When HfNbB2 [Amm2] is calculated with r2SCAN, the unscreened plasma energy of free electrons is 4.86 eV, the least unscreened plasma energy over polarisations is 3.44 eV, the lowest plasmon is 21.42 eV, the sunlight absorbed by an opaque piece is 48 %, the daylight through a 10 nm film is 26 % and the width of hyperbolic range is 0.15 eV. We ran HSE06+SOC on hole-type charge carriers in Al$_{4}$SiO$_{8}$ [C2/m] (remark: The holes are so heavy that they may hop rather than move in bands, which the calculation assumes) and found that its Seebeck coefficient at 300 K (doping 1e+18 per cm³) is 712 μV/K, its Seebeck coefficient at 300 K (doping 1e+19 per cm³) is 514 μV/K, its Seebeck coefficient at 300 K (doping 1e+20 per cm³) is 316 μV/K and its Seebeck coefficient at 300 K (doping 1e+21 per cm³) is 124 μV/K. We ran r2SCAN on Zr$_{5}$AuIn$_{4}$ [P4/mmm] and found that its elastic constant (C11) is 163 GPa, its elastic constant (C12) is 69.5 GPa, its elastic constant (C13) is 83.3 GPa, its elastic constant (C33) is 156 GPa, its elastic constant (C44) is 82.9 GPa and its elastic constant (C66) is 38.8 GPa. When NiGa$_{2}$P$_{3}$ [Cm] is calculated with PET-OMat-S (machine-learned potential), the volume is 19.1 Å³ per atom. We ran r2SCAN on Y$_{2}$Al$_{3}$ [Fdd2] and found that its formation energy is -0.50 eV per atom. We ran r2SCAN+rVV10 with HSE06 band edges on a Mg dopant on a Ga site in K$_{6}$Na$_{3}$GaSb$_{4}$ [P6$_{3}$/mmc] (optimal growth conditions for forming the defect) (remark: further charges may be stable) and found that its formation energy with Fermi level at valence band top (charge +1) is 0.85 eV, its formation energy with Fermi level at valence band top (charge 0) is 0.50 eV and its formation energy with Fermi level at valence band top (charge -1) is 1.27 eV. We ran HSE06+SOC on hole-type charge carriers in grossite (CaAl$_{4}$O$_{7}$) (remark: The holes are so heavy that they may hop rather than move in bands, which the calculation assumes) and found that its Seebeck coefficient at 900 K (doping 1e+18 per cm³) is 838 μV/K, its Seebeck coefficient at 900 K (doping 1e+19 per cm³) is 639 μV/K, its Seebeck coefficient at 900 K (doping 1e+20 per cm³) is 441 μV/K and its Seebeck coefficient at 900 K (doping 1e+21 per cm³) is 242 μV/K. When cubic HfW$_{2}$ (110) on a monoclinic Cu$_{2}$SiSe$_{3}$ (010) substrate is calculated with r2SCAN+rVV10 (remark: this method failed a lab check: work of separation), the work of separation is 3.38 J/m². We ran r2SCAN+U on KCeCoF6 [P-31c] and found that its field gradient Vzz (K) is 0.079 ×10²¹ V/m², its field gradient's asymmetry (K) is 0.00, its quadrupole coupling size (K) is 0.116 MHz, its highest NQR line (K) is 0.058 MHz, its field gradient Vzz (Co) is 9.50 ×10²¹ V/m² and its field gradient's asymmetry (Co) is 0.00. We ran r2SCAN+U+rVV10 on Cu$_{3}$(TeO$_{3}$)$_{2}$F$_{2}$ [C2/m] and found that its nearest neighbours (Te–O) is 1.83 Å, its nearest neighbours (Cu–F) is 1.91 Å and its nearest neighbours (Cu–O) is 1.91 Å. We ran r2SCAN on KY(BH$_{4}$)$_{4}$ [Cmcm] and found that its hole mass (along c) is 3.8 m_e, its hole mass (along a) is 5.6 m_e and its hole mass (along b) is 6.4 m_e. When Pd5GaP [P4/mmm] (gap: HSE06, wavelength: 193, period: 100, width: 30, height: 150) is calculated with PBEsol, with independent particles, the film's refractive index n at 193 nm is 1.77 and the film's extinction coefficient k at 193 nm is 1.61. We ran r2SCAN with HSE06 band edges on a N antisite on the Al site in 4H-AlN (2a site at (0, 0, 0)) (remark: further charges may be stable) and found that its zero phonon line (hole capture at charge -1) is 2.84 eV, its relaxation energy (hole capture at charge -1) is 0.89 eV, its mean phonon energy (hole capture at charge -1) is 65 meV, its lower bound on the Huang Rhys factor (hole capture at charge -1) is 13.7, its classical barrier to nonradiative capture (hole capture at charge -1) is 1.06 eV and its emission peak if radiative (hole capture at charge -1) is 1.95 eV. When LaYAlGe [Amm2] is calculated with r2SCAN, the mean Bader basin volume (La) is 25.9 Å³, the mean Bader basin volume (Y) is 19.1 Å³, the mean Bader basin volume (Al) is 24.6 Å³ and the mean Bader basin volume (Ge) is 34.5 Å³. We ran r2SCAN on Ti$_{4}$ZnGa$_{5}$ [P4/m] and found that its states at the Fermi level is 0.53 per eV per atom. We ran r2SCAN on NbMnNi6 [P4/mmm] and found that its mean Bader charge (Nb) is 1.28 e, its mean Bader charge (Mn) is 0.70 e and its mean Bader charge (Ni) is -0.33 e. When LaTa3W2MoS12 [P21/m] is calculated with HSE06, the calculated band gap with spin-orbit coupling is 1.30 eV. We ran PET-MAD-S 1.6 (machine-learned potential) on In$_{3}$Ga$_{2}$As$_{2}$Sb$_{3}$ [C2] and found that its bulk modulus is 49 GPa. When Ce2(CN2)NBr [Cmmm] is calculated with r2SCAN, the effective density of valence states at 300 K is 3.1e+20 per cm³, the distance to the next valence band of its spin is 0.01 eV and the distance to the valence top of the other spin is 1.91 eV. When TmWC$_{2}$ [Pnma] is calculated with r2SCAN, the elastic constant (C11) is 411 GPa, the elastic constant (C12) is 134 GPa, the elastic constant (C13) is 151 GPa, the elastic constant (C22) is 342 GPa, the elastic constant (C23) is 150 GPa and the elastic constant (C33) is 415 GPa. When a native Ge interstitial in SnGeS$_{3}$ [P2$_{1}$/c] is calculated with HSE06 (remark: further charges may be stable), the transition level above valence band (+2/0) is 1.28 eV and the transition level below conduction band (+2/0) is 0.89 eV. In experiments on BaZn2Sn2 (P4/nmm), the volume is 24.92 Å³/atom (diffraction). When BaZn$_{2}$Sn$_{2}$ [I4/mmm] is calculated with r2SCAN, the volume is 25.5 Å³ per atom. When Cs$_{4}$Ca$_{2}$Te$_{3}$S [Cm] (under +1.5% shear between [001] and [010]) is calculated with PET-OMat-S (machine-learned potential), the energy relative to the unstrained cell is 0.013 meV/atom and the shear stress is 0.027 GPa. When Fe$_{2}$NiCu [P4/mmm] (double counting: fixed, bands: pbesol, kelvin: 600) is calculated with PBEsol+DMFT at 600 K with a fixed double counting, the magnetic ions' share of the states at the poorer edge of the gap by DMFT, taken as 0 if there is no gap or a wide band sets it is 0.00 % and the mean lasting moment of the Fe atoms by DMFT is 2.19 μB.